First-principles data

Rb2ThAu2Te4 [C2/m], on the lattice of K2ThAu2Te4 | r²SCAN | lowest optical-branch frequency at the BZ center (negative for an imaginary mode): 19.25 1/cm
defect chalcopyrite MnGa2S4, -3% biaxial strain in the (001) plane | r²SCAN | lowest optical-branch frequency at the BZ center (negative for an imaginary mode): 103.1 1/cm
Y3Ag5 [#189] | r²SCAN | mean Bader atomic volume of yttrium: 16.6 Å^3 | mean Bader atomic volume of silver: 26.5 Å^3
C2H3Cl3 [#62] | r²SCAN+rVV10 shifted to the HSE06 gap | refractive index extrapolated to infinite wavelength: 1.66 | clamped-ion dielectric permittivity ε(∞): 2.75 | refractive index at 589 nm: 1.68 | long-wavelength Δn: 0.099 | birefringence value (Δn) at λ = 589 nm: 0.106 | Abbe no.: 53
Pd4Ag3Ga [#139], (100) facet, 6.2 Å film | r²SCAN | average nearest-neighbour interatomic distance: 2.643 Å | film thickness measured between the outermost atomic centers: 4.750 Å | shortest interatomic distance d_min: 2.517 Å
2D heterostructure GeSe/SnSb2Te4 | r²SCAN+rVV10 | areal binding energy: 19.03 meV/Å² | van der Waals gap: 3.304 Å | interface dipole energy: 0.035 eV
HfS1.778Se0.222 [P-3m1], random alloy | r²SCAN+rVV10 | avg. NN spacing (Hf–S): 2.54 Å | avg. NN spacing (Hf–Se): 2.66 Å
Sc5Co4Pd [#123] | r²SCAN | lattice constant a: 3.093 Å | c lattice constant: 16.24 Å | crystal density: 6.059 g/cm^3 | average nearest-neighbour interatomic distance: 2.702 Å
Sc6Sn2C [#225], (110) facet, top layer a half-occupied layer of Sc, then Sc2Sn2C | r²SCAN | surface energy per unit area: 1.31 J m-2
Ba2ScO3F [#107], chromium-on-scandium substitution, in the growth that favours it most | r²SCAN with HSE06 band edges | defect formation energy ΔHD,q (q = +3, EF = EV): -4.52 eV | defect formation energy ΔHD,q (q = +2, EF = EV): -3.68 eV | defect formation energy ΔHD,q (q = +1, EF = EV): -2.18 eV | defect formation energy ΔHD,q (q = 0, EF = EV): -0.09 eV | defect formation energy ΔHD,q (q = -1, EF = EV): 4.33 eV
NaZnGaF6 [#163] | r²SCAN | energy above the convex hull: 0.0 meV per atom | E_coh: 4.04 eV/atom | crystal density: 4.02 g/cm^3
InSb2S4F [#12] | HSE06 + SOC | intrinsic conductivity per unit relaxation time (σ/τ) at T = 900 K: 8e-05 ×10¹⁸ per Ω m s
KTlGa2Te3 [C2/m], (10-1) surface | r²SCAN+rVV10 | E_vac − E_VBM: 4.60 eV
MnSiO3 [#14] | rVV10 | cell volume per atom: 11.9 Å³ per atom [measured: volume 11.39 Å³/atom (diffraction)]
YAg2CuF8 [#2] | HSE06 | calculated band gap Eg: 0.00 eV
Ca5P8 [#12], (10-1) facet, top layer P, then P and Ca5P4, from the bulk band edges | r²SCAN | conduction band minimum below the vacuum level: 3.04 eV
SnGeO4 [#109] | r²SCAN | maximum longitudinal piezoelectric stress coefficient: 0.12 C/m² | maximum d33 over all directions: 0.5 pC/N | highest piezoelectric d constant for shear deformation: 1.1 pC/N | absolute value of the hydrostatic piezoelectric charge coefficient: 0.3 pC/N | effective g33 along the optimum direction: 5.0 mV m/N | (k_t²)_max: 0.0 %
TiWO3 [#12], (001) facet, 13.3 Å film | MS0 (remark: doubtful: it includes the strain energy of another functional's geometry) | surface energy per unit area: 1.03 J m-2
Sr3GdRhO6 [R-3c] | r²SCAN shifted to the HSE06 gap | refractive index extrapolated to infinite wavelength: 2.05 | clamped-ion dielectric permittivity ε(∞): 4.22 | refractive index at 589 nm: 2.10 | long-wavelength Δn: 0.118 | birefringence value (Δn) at λ = 589 nm: 0.132 | Abbe no.: 29
Sr2SeO5 [#107] | r²SCAN (remark: has imaginary modes) | most imaginary phonon frequency: -34 1/cm | max. phonon frequency: 881 1/cm | highest long-wavelength LO phonon frequency ωLO: 881 1/cm
CaSn2Sb2 [R-3m] | r²SCAN+rVV10 | plasma energy: 1.10 eV | r.m.s. Fermi speed: 4.69 ×10⁵ m/s | interconnect figure of merit ρλ: 204 ×10⁻¹⁶ Ω m² | ωp,min: 0.82 eV | max. plasma freq.: 1.21 eV | resistivity–mean free path product along the best axis: 179 ×10⁻¹⁶ Ω m²
CoGa2 [#123] | r²SCAN | crystal density: 7.84 g/cm^3 | E_coh: 3.63 eV/atom | total density of states (TDOS) at EF: 0.324 per eV per atom
NbRu5Al4 [P4/mmm] | revTPSS | cell volume per atom: 13.8 Å³ per atom
SbTe5 [P2/m], +1% biaxial strain in the (001) plane | r²SCAN | lowest optical-branch frequency at the BZ center (negative for an imaginary mode): -48.32 1/cm